First-principles data

We ran r²SCAN+SOC on Ta2W3 (R-3m) (remark: doubtful: it includes the strain energy of another functional's geometry) and found that its E_form is -0.11 eV atom⁻¹.
When CaScIn (Pnma) is calculated with r²SCAN, the principal EFG component Vzz at the Ca site is -0.78 ×10²¹ V/m², the asymmetry parameter of the electric field gradient at Ca is 0.71, the magnitude of CQ(Ca) is 0.768 MHz, the highest NQR transition frequency for Ca is 0.156 MHz, the principal EFG component Vzz at the Sc site is 1.20 ×10²¹ V/m² and the asymmetry parameter of the electric field gradient at Sc is 0.80.
We ran r²SCAN+rVV10 on C11H19ClNNbOSi (P-1) and found that its E above hull is 133 meV/atom, its E_coh is 4.60 eV atom⁻¹ and its density ρ is 1.61 g/cc.
When Mg2GaN (R-3m) is calculated with PET-OMat-S (machine-learned potential), the frequency of the lowest Γ-point optical mode (negative values denote imaginary frequencies) is 78.00 1/cm.
When MnTa2O6 (Pbcn) is calculated with r²SCAN+U, the electron band mass is 3.10 m_0.
We ran GW (G0W0 from r²SCAN) on Ag3AlGa2O6 (C2/m) and found that its calculated bandgap is 2.39 eV.
We ran r²SCAN on Sr2Ca2Au3 (R-3m) and found that its principal EFG component Vzz at the Sr site is -1.07 ×10²¹ V/m², its asymmetry parameter of the electric field gradient at Sr is 0.00, its magnitude of CQ(Sr) is 7.89 MHz, its highest NQR transition frequency for Sr is 1.31 MHz, its principal EFG component Vzz at the Ca site is 1.25 ×10²¹ V/m² and its asymmetry parameter of the electric field gradient at Ca is 0.00.
When Cu2GaAlSe4 (I-4) (at 300 K) is calculated with r²SCAN, the cubic anharmonicity of the forces at classical thermal amplitudes as a percentage of the harmonic term is 20, the Γ_4ph as a percentage of Γ_total for heat-carrying phonons is 15 and the coherence contribution to lattice thermal conductivity in percent is 1.
We ran r²SCAN on TaMn2Ni9 (P4/mmm) and found that its elastic constant C11 is 291 GPa, its elastic constant C12 is 161 GPa, its elastic constant C13 is 159 GPa, its elastic constant C33 is 281 GPa, its elastic constant C44 is 141 GPa and its elastic constant C66 is 140 GPa.
We ran r²SCAN on Mo7Co6 (R-3m) and found that its mean atomic volume is 12.9 Å3/atom.
We ran DFT-LDA on chalcopyrite AgGaSe2 (I-42d) and found that its frequency of the lowest Γ-point optical mode (negative values denote imaginary frequencies) is 28.52 1/cm.
We ran r²SCAN+rVV10 on C3H10Cl2N2Pt (Pbcm) and found that its E above hull is 139 meV/atom, its E_coh is 3.97 eV atom⁻¹, its density ρ is 3.11 g/cc and its DFT+SOC formation energy is -0.364 eV atom⁻¹.
When Cu3P4S3I3 (Pnma) is calculated with r²SCAN+rVV10, the shortest P–S bond length is 2.09 angstrom, the shortest Cu–P bond length is 2.17 angstrom and the shortest Cu–I bond length is 2.59 angstrom.
We ran r²SCAN on CaCu2F6 (C2/m) and found that its electron band mass is 46.00 m_0.
We ran r²SCAN on a (010) slab of YAgW2O8 (C2/m) (top layer Y, then 2 O and W) and found that its E_surf is 0.95 J m⁻².
We ran r²SCAN on SrGa2(P2O7)2 (P-1) and found that its E above hull is 0.0 meV/atom, its E_coh is 5.40 eV atom⁻¹ and its density ρ is 3.85 g/cc.
We ran r²SCAN on calcium disilicide (CaSi2) (P6/mmm) (on the lattice of BaSi2) and found that its frequency of the lowest Γ-point optical mode (negative values denote imaginary frequencies) is -200.0 1/cm.
When HfAsS (Immm) is calculated with PBEsol+SOC, the unscreened plasma frequency is 1.6 eV, the root-mean-square Fermi velocity is 0.39 ×10⁶ m/s, the sum of the spin-up and spin-down DOS at the Fermi energy is 0.12 per eV per atom, the electron–phonon mass-enhancement parameter λ is 0.17, the electron-phonon coupling parameter for transport is 0.18 and the phonon energy at 50% of the integrated transport EPC strength λtr is 16 meV.
We ran r²SCAN on ZrCuSn (Pnma) (remark: metallic, and in good metals electrons carry most of the heat) and found that its κe (Wiedemann–Franz, 300 K) is 23 W/m·K, its bulk/shear modulus ratio is 2.15, its P-wave velocity VP is 4.93 km s⁻¹, its shear sound velocity is 2.64 km s⁻¹, its mean sound speed is 2.95 km s⁻¹, its Debye temperature TD is 331 K and its minimum lattice thermal conductivity κ_min is 0.81 W/m·K.
Measurements on LaVO4 (P21/c) find a volume of 13.91 Å³/atom (diffraction). When zircon-type lanthanum vanadate is calculated with HSEsol, the mean atomic volume is 14.8 Å3/atom.
When LaPdZn2Al (Imm2) is calculated with r²SCAN, the shortest Pd–Al bond length is 2.51 angstrom, the minimum Zn–Zn interatomic distance is 2.55 angstrom and the shortest La–Zn bond length is 3.24 angstrom.
We ran r²SCAN on KPdCl2F (P4/mmm) and found that its E above hull is 37 meV/atom, its E_coh is 3.25 eV atom⁻¹ and its density ρ is 3.74 g/cc.
When LuBiPo3 (R3m) is calculated with HSE06+D3, the mean atomic volume is 33.6 Å3/atom.
We ran r²SCAN+rVV10 with HSE06 band edges on Pnma BeAl2O4(101) on P63/mmc MoSe2(0001) and found that its VBO (BeAl2O4 relative to MoSe2) is -2.53 eV and its CBO (BeAl2O4 relative to MoSe2) is 4.47 eV.
We ran HSE on Sc2VO5 (Pna2_1) and found that its largest absolute integrated magnetization in any V atomic sphere is 0.73 μB.
When Si0.42Al0.23Mg0.23Sr0.12O0.7N0.55 glass is calculated with r²SCAN+rVV10 (remark: a learned potential made the glass), the density ρ is 3.17 g/cc.
When a neutral Zn-site vacancy (site 2 of 2) in Cd2ZnS3 (Cm) (36-atom cell, from the pure elements) is calculated with r²SCAN+D3(BJ), the formation enthalpy is 4.64 eV.
When the AlP(001)/NbPt2 interface is calculated with r²SCAN, the specific interface energy γi is 0.97 J m⁻².
We ran r²SCAN on Sr2PtAlO6 (P-1) and found that its Sr 4d PDOS at EF (states/eV/Sr atom) is 0.069, its Pt 5d PDOS at EF (states/eV/Pt atom) is 1.53, its Al 3p PDOS at EF (states/eV/Al atom) is 0.009 and its O 2p PDOS at EF (states/eV/O atom) is 0.53.
We ran r²SCAN+U on Ca4TiO5 (C2/m) and found that its maximum on-site magnetic moment is 1.32 μB, its μ0M is 0.00 T and its energetic preference for ferromagnetism over the lowest-lying alternative ordering is -26 meV per magnetic atom.
We ran r²SCAN+SOC on ZrBiSe (Immm) and found that its E_form is -0.88 eV atom⁻¹.
When a fcc Au(111)/orthorhombic Ca2SiO4(010) junction is calculated with r²SCAN+rVV10 (remark: this method failed a lab check: work of separation), the work per unit area to separate the interface into two free surfaces is 0.685 J m⁻².